formula & space group & system & functional & remark & result & lab value \\
\hline
beta-NaFeO2-type ZnGeN$_2$ & - & - & DFT-r2SCAN & - & ion-clamped dielectric constant (r²SCAN) 5.49 & - \\
triclinic In$_3$AsSe$_6$ & P-1, No. 2 & Ge substituting for As & r²SCAN+rVV10 with HSE06 band edges & further charges may be stable & (+/−) level relative to the valence band maximum 0.63 eV; (+/−) level's depth below the conduction band minimum 0.78 eV & - \\
1T-NbSe$_2$ & - & sheared by +5.4% between the [11-20] and [0001] axes & HSE06+D3(BJ) & - & calculated band gap 0.00 eV & unstrained NbSe2 (P63/mmc): band gap = 0 eV (a metal, no gap) \\
monoclinic NiAsF & P2$_1$, No. 4 & - & DFT-r2SCAN & - & CBM effective mass 1.80 m_0 & - \\
tetragonal Zr$_2$Cu$_2$Ga & P4/mbm, No. 127 & - & DFT-r2SCAN & - & mean imaginary part of the interband dielectric function from 800 to 2500 nm 40 & - \\
monoclinic Cu$_4$FeGe$_2$S$_7$ & C2, No. 5 & - & r²SCAN and PBEsol+U & - & stiffness coefficient c$_{11}$ 130 GPa; stiffness coefficient c$_{12}$ 67.5 GPa; stiffness coefficient c$_{13}$ 49.5 GPa; stiffness coefficient c$_{22}$ 112 GPa; stiffness coefficient c$_{23}$ 70.2 GPa; stiffness coefficient c$_{33}$ 127 GPa & - \\
Mo3Ge2 & I4/mmm & - & DFT-r2SCAN & - & heat of formation -0.03 eV per atom & - \\
tetragonal CoNiBe$_2$ (100) & I4/mmm, No. 139 & spin polarisation off & DFT-r2SCAN & - & WF 5.04 eV & - \\
BaGa4Se7 & Pc & - & LAK & - & lattice parameter a 7.803 Å; unit cell dimension b 6.684 Å; c lattice constant 15.109 Å; beta 120.96 deg & a = 7.625, b = 6.511, c = 14.702 Å (X-ray diffraction, on the paper's own axes) \\
CdCN3H6I3 & Cc & - & DFT-r2SCAN & - & refractive index with the optical electric field at polar angle 74° from the z-axis and azimuthal angle 0° from the x-axis 1.785; n$_c$ 1.848; refractive index for polarisation parallel to the b-axis 1.877 & - \\
trigonal RbLiUBr$_6$ & P-31c, No. 163 & - & DFT-HSE06 & - & calculated band gap 3.14 eV & - \\
CoAg & R-3m & +0.8% biaxial strain in the (0001) plane & DFT-PBEsol & - & density of states N(E) averaged over approximately E$_F$ ± 0.2 eV 1.163 states/eV per atom; mean Fermi speed 3.148 10⁵ m/s; spin polarization P close to the Fermi level -74.91 %; max. atomic spin moment m$_s$ 1.762 μB; E$_{MCA}$ (positive: easy axis, negative: easy plane) -0.091 meV/atom; K$_u$ -1.057 MJ/m³ & - \\
tetragonal Nb$_3$Te$_2$ & I4/mmm, No. 139 & - & r²SCAN+rVV10 & - & average on-site harmonic force constant for niobium 173 N/m; average on-site harmonic force constant for tellurium 118 N/m & - \\
Fm-3m NbN(100) on P4mm BaTiO3(100) & - & - & r²SCAN+rVV10 & this method failed a lab check: work of separation & work of separation per unit area 1.79 J/m2 & - \\
orthorhombic GeO$_2$ & Pbca, No. 61 & - & DFT-HSE06 & - & calculated band gap 4.19 eV & GeO2 (rutile, P42/mnm): band gap = 4.6 eV (single crystal, spectroscopic ellipsometry) \\
orthorhombic Ba$_2$ZnAs$_2$ & Cmc2$_1$, No. 36 & T = 300 K & r²SCAN+rVV10 & - & lattice component of thermal conductivity (κ$_l$) 1.6 W/m·K; κ$_L$ (isotopically pure) 1.6 W/m·K; phonon thermal conductivity κ$_{ph}$ in grains of size 100 nm 1.2 W/m·K; lattice component of thermal diffusivity 1.2 mm²/s; isochoric heat capacity Cv 1.28 MJ/(m³ K); heat-capacity-weighted anharmonic phonon linewidth as a percentage of frequency 1.8 & - \\